Formula & Space group & System & Method & Result & experimental value \\
\hline
Ru$_2$InO$_6$ & P-3m1 & (20-21)-oriented surface, 4 O termination above Ru$_2$O$_2$ & r2SCAN & local moment on the ruthenium atoms nearest the surface 0.81 μB & - \\
BiRh$_2$Hf$_2$Sb & Pm & - & r2SCAN & 6p orbital population per Bi atom (occupied states) 3.5; occupied Bi 6p band centre relative to the VBM -3.47 eV; 5s orbital population per Sb atom (occupied states) 1.5; occupied Sb 5s band centre relative to the VBM -10.26 eV; 5p orbital population per Sb atom (occupied states) 3.6; occupied Sb 5p band centre relative to the VBM -3.63 eV & - \\
PbFCl-type BaHCl (001) on a hexagonal MoSe$_2$ (0001) substrate & - & - & r²SCAN+rVV10 with HSE06 band edges & barrier height for holes going from BaHCl to MoSe$_2$ -0.99 eV; barrier height for electrons going from MoSe$_2$ to BaHCl 2.04 eV & - \\
AlN & Pbam & - & a learned potential, harmonic, on a structure that the potential relaxed and DFT didn't & lowest zone-center optical phonon frequency (MLIP, imaginary shown as negative) 90 cm-1; MLIP highest zone-center phonon frequency without the non-analytical correction 935 cm-1; lowest cell-doubling zone-boundary phonon frequency (MLIP, imaginary modes shown as negative) 47 cm-1; most negative phonon frequency (MLIP, 0 if no imaginary modes) 0 cm-1; phonon ω$_{max}$ (MLIP) 984 cm-1; ⟨ω$_{ph}$⟩ (ML potential) 536 cm-1 & AlN (F-43m): highest zone-centre phonon = 646 cm⁻¹ (film, infrared spectroscopic ellipsometry) \\
marcasite FeS$_2$ & - & n-type conduction & HSE06 + spin-orbit coupling & (S²σ/τ)_max at T = 300 K 8.1 ×10¹⁰ W/(m K² s) & - \\
VNb$_2$S$_6$ & Cm & - & rVV10 & DOS within ~0.4 eV of E$_F$ 0.486 states/eV per atom; spin polarization near the Fermi level -28.78 %; G$_{VRH}$ 25.28 GPa; aggregate Young's modulus Y (VRH) 64.83 GPa; highest Gamma-point phonon wavenumber of the calculated cell 372.3 cm-1; largest local spin magnetic moment μ$_{spin}$ 1.073 μB & - \\
Au$_2$Sr$_2$Ba & P2$_1$/m & - & r2SCAN & unscreened Drude ħω_p 2.63 eV; lowest bare plasma energy over all polarisations 2.23 eV; energy of the lowest-lying plasmon 7.49 eV; plasmonic FOM (−Re ε/Im ε) at 633 nm 0.86; solar absorptivity of the opaque material 41 %; visible light transmittance of a 10 nm film 50 % & - \\
orthorhombic perovskite TiBaO$_3$ & - & +1.5% shear, axes [010] and [100] & HSE06 & calculated band-gap energy 3.88 eV & unstrained TiBaO3 (tetragonal, P4mm): band gap = 3.3 eV \\
SnSr$_4$Se$_5$ & I4 & n-type conduction & r²SCAN + spin-orbit coupling & thermoelectric power at 300 K and a carrier density of 1e+18 cm⁻³ -637 μV/K; thermoelectric power at 300 K and a carrier density of 1e+19 cm⁻³ -438 μV/K; thermoelectric power at 300 K and a carrier density of 1e+20 cm⁻³ -237 μV/K; thermoelectric power at 300 K and a carrier density of 1e+21 cm⁻³ -42 μV/K & - \\
TaLiO$_2$ & P6$_3$/mmc & (10-12)-oriented surface, O termination above Ta & r2SCAN & workfunction 4.22 eV & - \\
Sn$_2$Ni$_9$Sb & P4/mmm & 121Sb Mössbauer parameters & r2SCAN & isomer shift at Sb nuclei (InSb standard) 2.92 mm/s; quadrupole coupling eQV_zz at the Sb site -0.17 mm/s; V$_{zz}$(Sb) 0.40 ×10²¹ V/m²; η$_Q$(Sb) 0.00 & - \\
K$_3$H$_2$F & Immm & (100)-oriented surface, film 7.7 angstroms in thickness & HISS & conduction band minimum below the vacuum level 0.61 eV & - \\
In$_3$RhCa$_2$ & P6$_3$/mmc & neutral point defect In$_\text{i}$, simulation box of 36 atoms & r²SCAN+SOC & DOS within ~0.4 eV of E$_F$ 0.407 states/eV per atom & - \\
Al$_5$C$_3$N & P6$_3$/mmc & - & r2SCAN & electronic part of the relative permittivity (ε$_{el}$) 6.52; ionic part of the relative permittivity 10.9; refractive index n 2.55; refractive index anisotropy (Δn) 0.136; normal-incidence reflectance below the band gap 0.191; α$_{el}$ 15.4 Å³ per formula unit & - \\
ZnInON & Pca21 & - & r2SCAN & ε(0) 12.3 & - \\
C$_6$H$_{16}$N$_2$O$_6$ & P2$_1$ & - & r²SCAN+rVV10 & elastic modulus c$_{44}$ 6.7 GPa; elastic modulus c$_{55}$ 5.5 GPa; elastic modulus c$_{66}$ 16.2 GPa; elastic modulus c$_{15}$ -1.1 GPa; elastic modulus c$_{25}$ -1.5 GPa; elastic modulus c$_{35}$ -1.1 GPa & - \\